DFT results

| Formula | Symmetry | Case | Functional | Compression modulus [GPa] | measured |
|---|---|---|---|---|---|
| PbBrF | P4/nmm | - | SCAN, Reuss's bound, as under hydrostatic pressure | 35 | - |
| Rb3NaAuICl2 | Pm | - | PBEsol | 15 | - |
| CaMg5In2 | Immm | - | r2SCAN | 39 | - |
| hexagonal K₆CoS₄ | #186 | - | r2SCAN | 25 | - |
| MFM-300(Sc) (C₁₆H₈O₁₀Sc₂) | - | - | r2SCAN+rVV10 | 38 | - |
| orthorhombic Ag₂SbBS₄ | #31 | - | r2SCAN | 60 | - |
| tetragonal TiNb₂Cd | #131 | - | PBEsol | 151 | - |
| tetragonal MgRu₂As₂ | #139 | - | r2SCAN | 137 | - |
| orthorhombic Ni₂AgAl₃ | #65 | - | PBEsol | 151 | - |
| hexagonal Ti₂Ga | #194 | - | r2SCAN | 119 | - |
| orthorhombic Sc₃Zr₂Ag₃ | #71 | - | r2SCAN | 86 | - |
| cubic W₇Mo | #229 | - | r2SCAN | 314 | - |
| rhombohedral Co₂Ni₅Ga₄Sb₄ | #166 | - | r2SCAN+rVV10 | 143 | - |
| trigonal Y₁₀B₁₄O₃ | #164 | - | r2SCAN | 164 | - |
| tetragonal dicalcium silicate | #139 | under 16 GPa | HSE06 | 238 | Ca2SiO4 (P21/c) at ambient pressure: bulk modulus = 103 GPa (powder) |
| La2Al3Si4 | Cmce | - | r2SCAN | 79 | - |